First-principles data

When trigonal Zr3Nb6Ge2C7 (space group No. 164) is calculated with PBEsol, quasi-harmonic to first order, at constant pressure, with the electrons' part, if any, the molar heat capacity C_p at 300 K using the PBEsol functional is 358 J/(mol K). We ran PET-OMAD-S (machine-learned potential) on rutile GeO2 (space group P42/mnm) and found that its 298.15 K entropy is 43.32 J/(mol K). As measured, it has a standard entropy of 9.5 cal/(mol K) (tetragonal, 298 K). We ran PET-OMAD-S (machine-learned potential) on Ga4As3N (space group P-43m) and found that its average linear CTE at 300 K is 5.211 ×10⁻⁶ K⁻¹, its mode-averaged Grüneisen parameter at T = 300 K is 0.665, its C_P(T = 300 K) is 180.48 J/(mol K) and its 298.15 K entropy is 240.40 J/(mol K). When hexagonal ZrMoP (space group No. 189) is calculated with a learned potential, quasi-harmonic to first order, at constant pressure, on a structure that the potential relaxed and DFT didn't, the C_p at 300 K (MLIP) is 66.9 J/(mol K). When hexagonal KSnSb (space group No. 186) is calculated with PET-OMAD-S (machine-learned potential), the min. optical phonon freq. at Γ (imag. as negative) is 32.42 cm-1, the average linear CTE at 300 K is 24.95 ×10⁻⁶ K⁻¹, the in-plane (⊥ c) coefficient of linear thermal expansion at 300 K is 11.21 ×10⁻⁶ K⁻¹, the c-axis coefficient of thermal expansion (CTE) at 300 K is 52.45 ×10⁻⁶ K⁻¹, the mode-averaged Grüneisen parameter at T = 300 K is 1.445 and the C_P(T = 300 K) is 75.57 J/(mol K). When KLiZnCl4 (space group I-4) is calculated with a learned potential, harmonic, at constant volume, on a structure that the potential relaxed and DFT didn't, the MLIP harmonic C_V(298 K) is 162.4 J/(mol K). We ran PBEsol on orthorhombic ZrScCo4Si4 (space group No. 65) and found that its average linear CTE at 300 K is 7.593 ×10⁻⁶ K⁻¹, its mode-averaged Grüneisen parameter at T = 300 K is 1.563, its C_P(T = 300 K) is 217.4 J/(mol K) and its 298.15 K entropy is 221.7 J/(mol K). When dolomite-type barium titanium borate (BaTi(BO3)2) (space group No. 148) is calculated with a learned potential, harmonic, at constant volume, on a structure that the potential relaxed and DFT didn't, the MLIP harmonic C_V(298 K) is 160 J/(mol K). When TaNb (space group Pm-3m) is calculated with PBEsol, the average linear CTE at 300 K is 6.897 ×10⁻⁶ K⁻¹, the mode-averaged Grüneisen parameter at T = 300 K is 1.720, the C_P(T = 300 K) is 50.42 J/(mol K) and the 298.15 K entropy is 76.68 J/(mol K). We ran PBEsol on FeSi-type cobalt monosilicide (CoSi) and found that its min. optical phonon freq. at Γ (imag. as negative) is 202.9 cm-1, its average linear CTE at 300 K is 8.249 ×10⁻⁶ K⁻¹, its mode-averaged Grüneisen parameter at T = 300 K is 1.812, its C_P(T = 300 K) is 42.66 J/(mol K) and its 298.15 K entropy is 40.16 J/(mol K). In the lab, CoSi (P213) shows a linear thermal expansion coefficient of 11.1 10⁻⁶/K (293 to 1073 K), a heat capacity of 10.6 cal/(mol K) (293 K) and a standard entropy of 43.1 J/(mol K). We ran PET-OMAD-S (machine-learned potential) on tetragonal Co2ZrSi2 (space group No. 139) and found that its min. optical phonon freq. at Γ (imag. as negative) is 171.1 cm-1, its average linear CTE at 300 K is 8.154 ×10⁻⁶ K⁻¹, its mode-averaged Grüneisen parameter at T = 300 K is 1.660, its C_P(T = 300 K) is 107.35 J/(mol K) and its 298.15 K entropy is 113.70 J/(mol K). When delafossite CuAlO2 (space group R-3m) is calculated with PBEsol, the 298.15 K entropy is 64.92 J/(mol K). Experimentally, CuAlO2 (R-3m) has a standard entropy of 67 J/(mol K) (298 K). When cubic Cu3AgI4 (space group No. 215) is calculated with PET-OMAD-S (machine-learned potential), the average linear CTE at 300 K is 11.03 ×10⁻⁶ K⁻¹, the mode-averaged Grüneisen parameter at T = 300 K is 1.006, the C_P(T = 300 K) is 196.88 J/(mol K) and the 298.15 K entropy is 377.60 J/(mol K). We ran PET-OMAD-S (machine-learned potential) on SrHgO2 (space group R-3m) and found that its 298.15 K entropy is 125.20 J/(mol K). When tetragonal CeRuN2 (space group No. 123) is calculated with a learned potential, harmonic, at constant volume, on a structure that the potential relaxed and DFT didn't, the MLIP harmonic C_V(298 K) is 80.8 J/(mol K). When tetragonal SrCaTe2 (space group No. 123) is calculated with LDA, the average linear CTE at 300 K is 14.67 ×10⁻⁶ K⁻¹, the mode-averaged Grüneisen parameter at T = 300 K is 1.478, the C_P(T = 300 K) is 99.00 J/(mol K) and the 298.15 K entropy is 170.32 J/(mol K). We ran PBEsol on fcc copper (Cu) and found that its average linear CTE at 300 K is 14.19 ×10⁻⁶ K⁻¹, its mode-averaged Grüneisen parameter at T = 300 K is 2.037, its C_P(T = 300 K) is 24.24 J/(mol K) and its 298.15 K entropy is 31.24 J/(mol K). Measurements on Cu (Fm-3m) find a linear thermal expansion coefficient of 17 10⁻⁶/K (cubic, 298 K), a Grüneisen parameter of 1.96 (fcc), a heat capacity of 24.44 J/(mol K) (fcc) and a standard entropy of 33.15 J/(mol K) (native copper, 298 K). When Co4Be3P (space group P4/mmm) is calculated with PBEsol, harmonic, the upper bound over lower bound of the lowest phononic bandgap from DFT-PBEsol (taken as 1 without a gap) is 1.14, the zero-point vibrational energy calculated with PBEsol is 65.3 meV per atom and the PBEsol vibrational entropy S_vib at 298 K is 136.0 J/(mol K). When rhombohedral KRhTe2 (space group No. 166) (temperature: 300) is calculated with self-consistent phonons (a learned potential corrected by r2SCAN+rVV10, on DFT's structure as the potential relaxed it when warm), the vibrational free energy F_vib at T = 300 K (SCPH, r²SCAN-corrected ML potential) is -40.5 meV per atom, the vibrational entropy at 300 K from SCPH with an r2SCAN-corrected machine-learning potential is 154.8 J/(mol K) and the lowest temperature of dynamical stability from SCPH with an r2SCAN-corrected MLIP is 0.0 K. We ran harmonic phonons (r2SCAN+U, with PBE+U's Born charges) on cubic rubidium nickel fluoride (RbNiF3) (space group No. 221) (element: Ni) and found that its zero-point energy (r2SCAN+U) is 42.4 meV per atom, its S_vib (298 K, r2SCAN+U) is 134.5 J/(mol K), its C_V at 298 K (harmonic, r²SCAN+U) is 111.0 J/(mol K), its Ni-projected mean phonon frequency from r2SCAN+U is 225 cm-1 and its single-axis r.m.s. atomic displacement √⟨u²⟩ of Ni at T = 298 K (r2SCAN with Hubbard U) is 0.07 Å. When hexagonal NbCoP2 (space group No. 194) (element: Co, at: M) is calculated with PET-OMAD, harmonic (on a structure that the potential relaxed and DFT didn't), the edge ratio ν_high/ν_low of the lowest-lying vibrational band gap predicted by an ML potential (1 for a gapless spectrum) is 1.13, the ZPE (MLIP) is 48.0 meV per atom, the MLIP vibrational entropy S_vib at 298 K is 92.4 J/(mol K), the MLIP harmonic C_V(298 K) is 86.8 J/(mol K), the MLIP minimum phonon frequency at M (imaginary modes shown as negative) is 123 cm-1 and the average vibrational frequency of Co from a machine-learning potential is 215 cm-1. We ran PBEsol on chalcopyrite AGSe (AgGaSe2) and found that its min. optical phonon freq. at Γ (imag. as negative) is 26.04 cm-1, its average linear CTE at 300 K is 4.748 ×10⁻⁶ K⁻¹, its mode-averaged Grüneisen parameter at T = 300 K is 0.528, its C_P(T = 300 K) is 95.44 J/(mol K) and its 298.15 K entropy is 162.84 J/(mol K). Measurements on it find a linear thermal expansion coefficient of 6.5 10⁻⁶/K (chalcopyrite, 301 K, average over axes, X-ray powder diffraction) and a standard entropy of 159.6 J/(mol K) (298 K, EMF). When tetragonal Hf3TiH8 (space group No. 139) is calculated with PBEsol, the average linear CTE at 300 K is 5.649 ×10⁻⁶ K⁻¹, the mode-averaged Grüneisen parameter at T = 300 K is 1.298, the C_P(T = 300 K) is 117.01 J/(mol K) and the 298.15 K entropy is 149.8 J/(mol K). When monoclinic Ca3Al2Ge4O14 (space group No. 5) is calculated with a learned potential, harmonic, at constant volume, on a structure that the potential relaxed and DFT didn't, the MLIP harmonic C_V(298 K) is 405 J/(mol K). We ran r2SCAN, harmonic on rhombohedral NaBa3SbO6 (space group No. 167) and found that its DFT (r2SCAN) vibrational entropy at T = 298 K is 284 J/(mol K), its min. cell-doubling phonon freq. (r2SCAN, imaginary as negative) is 60 cm-1, its r2SCAN frequency of the highest-lying Γ phonon before the LO-TO correction is 609 cm-1, its ⟨ω_ph⟩ (r2SCAN) is 268 cm-1, its r2SCAN zero-point vibrational energy is 49.8 meV per atom and its softest unstable phonon frequency calculated with the r2SCAN functional (negative, or 0 if there is none) is 0 cm-1. When tetragonal BaCu2S2 is calculated with r2SCAN, quasi-harmonic to first order, at constant pressure, with the electrons' part, if any, the C_p(300 K) from r2SCAN is 125.5 J/(mol K). We ran PET-OMAD-S (machine-learned potential) on hexagonal niobium diboride (NbB2) and found that its min. optical phonon freq. at Γ (imag. as negative) is 402.5 cm-1, its average linear CTE at 300 K is 7.337 ×10⁻⁶ K⁻¹, its in-plane (⊥ c) coefficient of linear thermal expansion at 300 K is -4.373 ×10⁻⁶ K⁻¹, its c-axis coefficient of thermal expansion (CTE) at 300 K is 30.76 ×10⁻⁶ K⁻¹, its mode-averaged Grüneisen parameter at T = 300 K is 1.820 and its C_P(T = 300 K) is 50.52 J/(mol K). When it is measured, the linear thermal expansion coefficient is 8.2 10⁻⁶/K (mean coefficient, dilatometry), the linear thermal expansion coefficient is 5.51 10⁻⁶/K (polycrystal, in the basal plane, 298 to 1023 K, high-temperature X-ray diffraction), the linear thermal expansion coefficient is 8.5 10⁻⁶/K (powder, along c, 300 K, high-temperature X-ray diffraction) and the heat capacity is 48 J/(mol K) (hexagonal). When CoTe2 (space group P-3m1) (double counting: fixed, kelvin: 600) is calculated with PBEsol+DMFT at 600 K with a fixed double counting, paramagnetic, the E_g (DMFT, paramagnetic) is 0.0 eV, the m*/m_band (DMFT) is 1.2, the γ_DMFT per f.u. is 3.8 mJ/(mol K²), the largest long-time local moment (z component, paramagnetic DMFT) is 0.1 μ_B and the maximum DMFT instantaneous local moment √⟨m_z²⟩ is 1.32 μ_B. As measured, CoTe2 (Pnnm) has a band gap of 0 eV (a metal, no gap) and a Sommerfeld coefficient of 12.45 mJ/(mol K²) (below 7 K, from the heat capacity, on a single crystal). We ran PBEsol on K2S (space group Fm-3m) and found that its average linear CTE at 300 K is 26.72 ×10⁻⁶ K⁻¹, its mode-averaged Grüneisen parameter at T = 300 K is 1.330, its C_P(T = 300 K) is 74.67 J/(mol K) and its 298.15 K entropy is 118.23 J/(mol K). Experimentally, it has a heat capacity of 74.7 J/(mol K) (298 K). When rhombohedral aluminium sulfide (Al2S3) (space group No. 167) is calculated with PBEsol, the min. optical phonon freq. at Γ (imag. as negative) is 166.4 cm-1, the average linear CTE at 300 K is 8.314 ×10⁻⁶ K⁻¹, the mode-averaged Grüneisen parameter at T = 300 K is 1.232, the C_P(T = 300 K) is 107.90 J/(mol K) and the 298.15 K entropy is 107.15 J/(mol K). In experiments on Al2S3 (P61), the heat capacity is 105.1 J/(mol K) (298.15 K, evaluated compilation) and the standard entropy is 116.85 J/(mol K) (298 K). When tetragonal YLuPt2Sb2 (space group No. 115) is calculated with PET-OMAD-S (machine-learned potential), the average linear CTE at 300 K is 7.853 ×10⁻⁶ K⁻¹, the mode-averaged Grüneisen parameter at T = 300 K is 1.407, the C_P(T = 300 K) is 146.34 J/(mol K) and the 298.15 K entropy is 239.34 J/(mol K). When chalcopyrite zinc tin arsenide (ZnSnAs2) (temperature: 300) is calculated with PET-MAD, anharmonic (SCPH), at 300 K, on a structure that the potential relaxed and DFT didn't, the equilibrium volume at 300 K (SCPH, MLIP) is 25.49 Å^3/atom and the vibrational entropy at 300 K from SCPH with a machine-learning potential is 143.2 J/(mol K). In the lab, ZnSnAs2 (I-42d) shows a volume of 25.04 Å³/atom (diffraction) and a standard entropy of 163.7 J/(mol K).